Computed values

HSE06 hybrid DFT run on Ag4CdSi2S7 [Cc], Sm-for-Cd substitution (Sm_Cd) (remark: 4f levels left out) finished: (+/-) CTL above the VBM = 2.18 eV, (+/-) CTL below the CBM = 0.20 eV
r2SCAN+U run on K2TlNp2O7 [P-1] finished: volume per atom = 17.0 Å³ per atom
MACE-MPA-0 (machine-learned potential) run on ordered Mg0.25Hg0.75S [P3m1], +4.5% shear strain between [1-100] and [0001] (remark: without LO-TO splitting) finished: highest phonon wavenumber at q = 0 (without LO–TO splitting) = 308 cm⁻¹
r2SCAN+U run on monoclinic sodium hexafluoroferrate finished: elastic tensor component C46 = -1.5 GPa
r2SCAN+rVV10 run on Ba2CaS3 [P-3m1] finished: G = 29.5 GPa, modulus of elasticity = 74.1 GPa, Poisson's ratio ν = 0.26, density ρ = 3.90 g cm⁻³, hydrostatic bulk modulus = 50.7 GPa, universal anisotropic index = 0.72
r2SCAN meta-GGA run on monoclinic NiCo2Se4 [C2/m] finished: density ρ = 7.00 g cm⁻³, energy above the convex hull of competing phases = 53 meV per atom, E_coh per atom = 3.77 eV/atom, DOS at E_F = 0.33 per eV per atom
DFT (PBEsol) run on In2SbSe [P4/mmm] (remark: doubtful) finished: avg. Fermi velocity v_F = 9.746 10⁵ m/s
r2SCAN meta-GGA run on MnAl5 [Pmma] finished: elastic tensor component C44 = 44.3 GPa, elastic tensor component C55 = 54.5 GPa, elastic tensor component C66 = 58.1 GPa
PET-OMat-S (machine-learned potential) run on Pb3HgS2Te2 [P3m1] finished: volume per atom = 38.8 Å³ per atom
HSE06+D3 run on C15 LaRu2 [Fd-3m] finished: magnetic moment = 0.00 μB/atom
r2SCAN with HSE06 band edges run on CaTe2O5 [P2_1/c], Ni-for-Te substitution (Ni_Te), site 4e at 0.35 0.14 0.49 finished: emission linewidth at 300 K for hole capture by the -2 charge state = 0.63 eV
DFT-LDA run on In4AlP4Sb [Imm2] finished: E_form = -0.23 eV/atom
SevenNet-0 (machine-learned potential) run on Fe5Al2 [R-3m] finished: elastic stiffness constant C44 = 49.33 GPa, ν_H = 0.334, longitudinal wave speed c_L in a polycrystal = 5.655 km/s, speed of sound (shear waves, polycrystal) = 2.825 km/s, Debye temperature derived from elastic moduli = 412.5 K
r2SCAN meta-GGA run on Y3O2F5 [Pnma], at 300 K finished: 100 × F_cubic/F_harmonic at classical thermal displacements = 14, 100 × τ_4ph⁻¹/τ_total⁻¹ for heat-carrying modes = 14, Wigner coherence term as a percentage of total κ_L = 20
r2SCAN meta-GGA run on Ba3ZnTiWO9 [P6_3mc], at 600 K finished: cutoff frequency for 50% of the phonon heat transport = 57 cm⁻¹, cutoff frequency for 90% of the phonon heat transport = 262 cm⁻¹
r2SCAN meta-GGA run on vanadium tetraphosphide [C2/c] finished: volume per atom = 15.7 Å³ per atom
MS-PBEl run on Zr2SnPtSe8 [P3m1] finished: calculated widest band gap in the vicinity of the Fermi level = 0.205 eV, calculated occupied-unoccupied gap = 0.205 eV
HSE06 hybrid DFT run on Rb3FeF6 [Fm-3m] finished: calculated direct band gap = 5.40 eV
r2SCAN meta-GGA run on Zn2Fe2OTe3 [P-4m2] finished: compression modulus = 59 GPa
r2SCAN meta-GGA run on Ni3Pt [P4/mmm] finished: ε_2^inter(3 eV) = 11, ε_2^inter(5 eV) = 5.4
r2SCAN meta-GGA run on La3Pd4 [R-3] (remark: metallic, and in good metals electrons carry most of the heat) finished: bulk/shear modulus ratio = 4.71, longitudinal wave velocity = 3.41 km/s, shear wave velocity = 1.39 km/s, mean sound speed = 1.57 km/s, θ_Debye = 163 K, κ_min = 0.42 W/m·K
DFT (PBEsol) run on ordered Zr0.5Ti0.5Cr2 [P-3m1] finished: compression modulus = 202 GPa
DFT (PBEsol) run on Nb6FeAs2 [P-62m], (10-10) surface, 18.3 Å film finished: surface energy σ = 1.93 J/m²
r2SCAN meta-GGA run on ordered MnRh2Ga0.5Al0.5 [P4/mmm] finished: elastic tensor component C11 = 337 GPa, elastic tensor component C12 = 99.1 GPa, elastic tensor component C13 = 160 GPa, elastic tensor component C33 = 277 GPa, elastic tensor component C44 = 119 GPa, elastic tensor component C66 = 58.3 GPa
r2SCAN with HSE06 band edges run on NaYRuH6 [F-43m], Co-for-Ru substitution (Co_Ru) (remark: further charges may be stable) finished: unpaired electron count at charge +1 = 0.00, unpaired electron count at charge 0 = 1, unpaired electron count at charge -1 = 2
HSE06 hybrid DFT run on Mo4CrW5Co2 [C2/m] finished: calculated band gap = 0.00 eV
PBEsol+DMFT at 600 K with a fixed double counting run on hexagonal Co2Ge [P63/mmc], double counting: fixed, bands: pbesol, kelvin: 600 finished: share of the density of states projected onto magnetic ions at the poorer gap edge in dynamical mean-field theory (0 if there is no gap or a wide band sets it) = 0.00 %, mean persistent Co moment (DMFT) = 0.37 μ_B
DFT (PBEsol) run on MnCoGa [I4mm] finished: density of states within about 0.2 eV of the Fermi energy = 0.990 states/eV per atom, avg. Fermi velocity v_F = 2.296 10⁵ m/s, near-E_F spin polarization = -47.78 %, VRH shear modulus G = 42.25 GPa, E_VRH = 112.4 GPa, elastic stiffness constant C11 = 108.9 GPa
r2SCAN+rVV10 run on Ba6Sb3O2 [I4/mmm] finished: compression modulus = 37 GPa
r2SCAN meta-GGA run on K2CdPb [Cmcm] finished: volume per atom = 38.8 Å³ per atom [experiment: K2CdPb (Ama2): volume 38.04 Å³/atom (diffraction)]
HSE06 hybrid DFT run on LiTlZrF6 [P312], on the lattice of LiTlTiF6 finished: softest optical mode frequency at q = 0 (negative if unstable) = 51.88 cm⁻¹
r2SCAN with the gap of HSE06, with independent particles run on orthorhombic neodymium gallate finished: imaginary refractive index k of the film at 193 nm = 0.18, n (film, λ = 193 nm) = 2.57